Task: estimate the PBE result for Ba2ScUO6 [Fm-3m].
Answer: magnetic moment 0.1 μB per atom

Q: What does r²SCAN give for Tc4Al11 [C2/m]?
A: The largest atomic moment is 0.64 μB, the magnetisation is 0.00 T, the size of the spin polarisation at Fermi level is 0.0 % and the lead of parallel spins over the best other order is -9 meV per magnetic atom.

Task: estimate the r2SCAN+rVV10 result for Ba2La3Ac3In8 [Pm-3m].
Answer: volume 33 Å³ per atom

Q: What does r2SCAN+U give for VO2(B) [C2/m]?
A: The largest atomic moment is 1.05 μB, the magnetisation is 0.34 T, the size of the spin polarisation at Fermi level is 100 % and the lead of parallel spins over the best other order is 6 meV per magnetic atom.

Q: What does r²SCAN give for TaVC [P3m1]?
A: The lowest optical phonon at the zone centre (negative if imaginary) is 173.5 cm⁻¹, the resistivity from phonons at 300 K (in the basal plane) is 25.12 μΩ cm, the resistivity from phonons at 300 K (along c) is 20.39 μΩ cm, the electron-phonon coupling constant λ is 0.185 and the electrons' mean free path at 300 K is 11.38 nm.

Task: estimate the PBEsol result for CsKHCl [P4mm] ([001] axis strained uniaxially by +2.4%).
Answer: static dielectric constant 6

Task: estimate the PBEsol result for TiTaGe2 [R-3m].
Answer: bulk modulus 140 GPa

Q: What does r2SCAN+rVV10 give for Ga4GeSiS4 [R3m]?
A: The magnetic moment is 0.0 μB per atom.

Task: estimate the PBE result for manganese(II) metaphosphate [I4122].
Answer: volume 30 Å³ per atom
Experimentally, MnP2O6 (C2/c) has a volume of 12.59 Å³/atom (diffraction).

Q: What does LDA give for an Al2NP(11-20) slab [P3m1] (3.5 Å thick film)?
A: The calculated band gap is 2.6 eV.

Task: estimate the optB86b-vdW result for indium sulphide [R3m].
Answer: formation energy -0.6 eV per atom
As measured, In2S3 (SOL-A) has a formation enthalpy of -85 kcal/mol, or -0.737 eV/atom (298 K).

Q: What does LDA give for ScCu [Pm-3m] (on the lattice of YCu) (remark: without LO-TO splitting)?
A: The highest zone-center phonon is 123 cm⁻¹.

Task: estimate the MACE-MPA-0 (machine-learned potential) result for ordered Ta0.5Nb0.5Ru [P4/mmm].
Answer: lowest optical phonon at the zone centre (negative if imaginary) 74.56 cm⁻¹

Task: estimate the WC result for Ruddlesden-Popper Sr2TiO4 [I4/mmm].
Answer: calculated smallest direct gap 2.136 eV

Q: What does LDA (VWN) give for hexagonal close-packed yttrium?
A: The density of states within about 0.2 eV of the Fermi level is 1.957 states/eV per atom.

Task: estimate the PBE result for A-lanthanum(III) oxide (+3% equibiaxial strain in (0001), other strain components zero).
Answer: static dielectric constant 53
Experiment gives unstrained La2O3 (hexagonal, P-3m1) a static permittivity of 30.